TiBr2 (P-3m1): calculated and measured properties

Density. Experiment gives 4.66 g/cm³ (CdI2 type, X-ray diffraction). Calculations give 4.07 g/cm³ with r2SCANh, 4.43 g/cm³ with r2SCAN+rVV10, 4.23 g/cm³ with r2SCAN+U+rVV10 and 5.084 g/cm³ with PBE+D3(BJ).

Lattice constant c. Measurements give 6.492 Å (CdI2 type) and 6.49 Å. Calculations give 6.361 Å with r2SCAN+D4, 6.525 Å with LDA, 6.531 Å with r2SCAN, 6.494 Å with optB86b-vdW, 6.27 Å with LAK, 6.464 Å with PBE+D3, 7.114 Å with HSE06, 7.13 Å with PBE0, 6.446 Å with SCAN, 6.53 Å with vdW-DF-cx, 6.452 Å with vdW-DF3-opt2, 6.411 Å with vdW-DF2, 6.493 Å with r2SCAN0 and 6.567 Å with PBE+D3(BJ).

Formation energy. Measurements give -398 kJ/mol, or -1.37 eV/atom (formation enthalpy, CdI2 type). Calculations give -1.378 eV/atom with r2SCAN+D4, -1.384 eV/atom with r2SCAN, -1.104 eV/atom with BEEF-vdW, -1.067 eV/atom with rVV10, -1.029 eV/atom with revPBE+D3, -1.358 eV/atom with SCAN, -1.088 eV/atom with PBE, -1.501 eV/atom with HSE06, -1.067 eV/atom with revPBE, -1.148 eV/atom with optB88-vdW, -1.365 eV/atom with r2SCAN+rVV10, -1.104 eV/atom with BEEF-vdW, with its ensemble's spread, -1.11 eV/atom with optB86b-vdW and -1.13 eV/atom with LDA.

Lattice constant a. Experiment gives 3.629 Å (CdI2 type). Calculations give 3.91 Å with r2SCAN0, 3.83 Å with r2SCAN, 3.856 Å with BEEF-vdW, 3.894 Å with r2SCAN+U+rVV10, 3.608 Å with rev-vdW-DF2, 3.864 Å with MS2, 3.583 Å with vdW-DF3-opt2, 3.789 Å with r2SCAN+D3, 3.557 Å with vdW-DF-cx, 3.603 Å with optB86b-vdW, 3.892 Å with HSE06, 3.38 Å with LDA, 3.892 Å with PBE0 and 3.806 Å with HSEsol.